{"compound": "trigonal SrCd₂P₂ (strontium cadmium phosphide)", "space_group": "P-3m1, trigonal", "method": "PBE", "formation energy [eV per atom]": -0.62}
{"compound": "cubic ordered Al₀.₇₅Ga₀.₂₅N", "space_group": "Pm-3m, cubic", "system": "at 3 GPa", "method": "LDA", "calculated direct band gap [eV]": 1.851, "lab value": "Al0.75Ga0.25N (alloy, wurtzite, P63mc): band gap 5.25 eV (film, 300 K, deep-UV photoluminescence)"}
{"compound": "tetragonal AcAsO₄", "space_group": "I4₁/a, tetragonal", "method": "r2SCAN", "calculated density [g/cc]": 7.07, "E_hull (compound itself excluded from the hull) [meV per atom]": 27, "cohesive energy [eV per atom]": 5.58}
{"compound": "tetragonal intermetallic TaMo₃", "space_group": "P4/mmm, tetragonal", "method": "PBE", "formation energy [eV per atom]": -0.12}
{"compound": "tetragonal ScIr₂Si₂ (scandium iridium silicide)", "space_group": "I4/mmm, tetragonal", "method": "r2SCAN", "bulk modulus B_0 [GPa]": 201}
{"compound": "tetragonal SrPbSb₂ (strontium lead antimonide)", "space_group": "P4/mmm, tetragonal", "method": "PBEsol", "V/N [A^3/atom]": 28.9}
{"compound": "tetragonal SrAuH (strontium gold hydride)", "space_group": "P4/nmm, tetragonal", "method": "r2SCAN", "calculated density [g/cc]": 7.74, "cohesive energy [eV per atom]": 3.17}
{"compound": "LaBeB", "space_group": "P-6m2", "method": "r2SCAN", "largest site-resolved magnetic moment [μB]": 0.15, "magnetization [T]": 0.04, "Fermi-level spin polarization magnitude [%]": 47, "lowest energy among non-FM spin configurations, referenced to FM [meV per magnetic atom]": 27}
{"compound": "monoclinic La₄C₂Cl₅", "space_group": "P2/m, monoclinic", "method": "r2SCAN+rVV10", "calculated density [g/cc]": 4.53, "cohesive energy [eV per atom]": 5.52, "D(E_F) [per eV per atom]": 0.139}
{"compound": "tetragonal LiTl₄GaO₄ (lithium thallium gallium oxide)", "space_group": "I-4, tetragonal", "method": "HSE06", "calculated band gap E_g [eV]": 2.21}
{"compound": "InGaS2", "space_group": "P-6m2", "method": "LDA", "lowest optical phonon frequency at Γ (imaginary shown as negative) [cm⁻¹]": 20.65}
{"compound": "orthorhombic Ga₃Si₅P₂", "space_group": "Pmm2, orthorhombic", "method": "PBEsol", "formation energy [eV per atom]": -0.12}
{"compound": "CsCl-type CuY", "method": "LDA", "DOS near E_F (about ±0.2 eV) [states/eV per atom]": 0.575, "avg. Fermi velocity v_F [10⁵ m/s]": 5.910}
{"compound": "orthorhombic MgCuAs (magnesium copper arsenide)", "space_group": "Pnma, orthorhombic", "method": "r2SCAN", "V/N [A^3/atom]": 16.3, "lab value": "volume 16.40 Å³/atom (diffraction)"}
{"compound": "monoclinic MnBO₃", "space_group": "C2/c, monoclinic", "method": "r2SCAN+U", "calculated density [g/cc]": 4.14, "E_hull (compound itself excluded from the hull) [meV per atom]": -23}
{"compound": "ScNi3B2", "space_group": "P6222", "method": "r2SCAN", "V/N [A^3/atom]": 10.1}
{"compound": "tetragonal TbMnO₄ (terbium manganese oxide)", "space_group": "I4₁/amd, tetragonal", "method": "HSE06", "remark": "4f levels left out", "decrease in HSE06 E_g on switching to the FM configuration [eV]": 0.66, "HSE06 band gap in the ferromagnetic state [eV]": 2.47}
{"compound": "monoclinic ThTiCl₈ (thorium titanium chloride)", "space_group": "C2, monoclinic", "method": "r2SCAN+rVV10", "V/N [A^3/atom]": 28.2}
{"compound": "rhombohedral InO₃H₃", "space_group": "R3c, rhombohedral", "method": "r2SCAN", "V/N [A^3/atom]": 9.3}
{"compound": "monoclinic NaScZn₄N₄ (sodium scandium zinc nitride)", "space_group": "P2/m, monoclinic", "system": "(100)-oriented surface, 5.8 Å film", "method": "PBE", "E_vac − E_CBM [eV]": 2.23}
{"compound": "orthorhombic TlOF", "space_group": "Pbcm, orthorhombic", "method": "r2SCAN", "calculated density [g/cc]": 9.49, "cohesive energy [eV per atom]": 3.28, "D(E_F) [per eV per atom]": 0.02, "lab value": "TlOF (cubic, I213): density 9.9 g/cm³"}
{"compound": "tetragonal ordered Ge₀.₅Sn₀.₅S", "space_group": "P4mm, tetragonal", "system": "at 2 GPa", "method": "PBE+D2", "remark": "doubtful: the gap is so narrow that the bands may be crossed or inverted", "calculated direct band gap [eV]": 0.388}
{"compound": "chalcopyrite CuInS2", "space_group": "I-42d", "method": "HSE06", "calculated minimum direct band gap [eV]": 1.22, "lab value": "band gap 1.53 eV (chalcopyrite, single crystal, 300 K, spectroscopic ellipsometry)"}
{"compound": "orthorhombic PdPS", "space_group": "Pbcn, orthorhombic", "method": "optB86b-vdW", "calculated band gap E_g [eV]": 0.83, "lab value": "band gap 1.45 eV"}
{"compound": "orthorhombic ordered Hf₀.₅Zr₀.₅Si", "space_group": "Amm2, orthorhombic", "method": "r2SCAN+rVV10", "calculated density [g/cc]": 7.90, "E_hull (compound itself excluded from the hull) [meV per atom]": 3, "cohesive energy [eV per atom]": 6.51, "D(E_F) [per eV per atom]": 0.23}
{"compound": "cubic Na₃SbSe₄", "space_group": "I-43m, cubic", "method": "revPBE", "V/N [A^3/atom]": 29.1, "lab value": "volume 26.38 Å³/atom (diffraction)"}
{"compound": "orthorhombic CoAlB (cobalt aluminum boride)", "space_group": "Cmcm, orthorhombic", "method": "r2SCAN", "magnetic moment per atom [μB per atom]": 0.00}
{"compound": "B2 MgY", "space_group": "Pm-3m, cubic", "method": "r2SCAN", "V/N [A^3/atom]": 27.8, "lab value": "volume 27.65 Å³/atom (diffraction)"}
{"compound": "tetragonal LuVSe₄ (lutetium vanadium selenide)", "space_group": "I4₁/amd, tetragonal", "method": "PET-OMAD-S+D3(BJ) (machine-learned potential)", "lowest optical phonon frequency at Γ (imaginary shown as negative) [cm⁻¹]": -37.30}
{"compound": "rhombohedral YAuO₂ (yttrium gold oxide)", "space_group": "R-3m, rhombohedral", "method": "the Bethe-Salpeter equation (on r2SCAN's bands)", "Bethe-Salpeter binding energy E_b of the first singlet exciton [eV]": 0.242, "energy of the first bright exciton relative to the lowest singlet exciton [meV]": 0.000}
{"compound": "delafossite AlCuO₂", "space_group": "R-3m, rhombohedral", "method": "PBEsol", "remark": "without LO-TO splitting", "ω_max(Γ) [cm⁻¹]": 753, "lab value": "highest zone-centre phonon 767.2 cm⁻¹ (rhombohedral delafossite, Raman spectroscopy)"}
{"compound": "K2NaBF6", "space_group": "Fm-3m", "method": "r2SCAN", "calculated minimum direct band gap [eV]": 8.07}